DFT results

Q: What does GGA-PBEsol give for LiGaSi (space group F-43m) (remark: doubtful: the gap is so narrow that the bands may be crossed or inverted)?
A: The calculated band gap is 0.1 eV.

Q: What does HSE06 hybrid DFT give for GaAsO4 (space group Cmcm)?
A: The mean atomic volume is 11 Å3/atom.
In experiments on GaAsO4 (P3121), the volume is 13.61 Å³/atom (173 K, diffraction).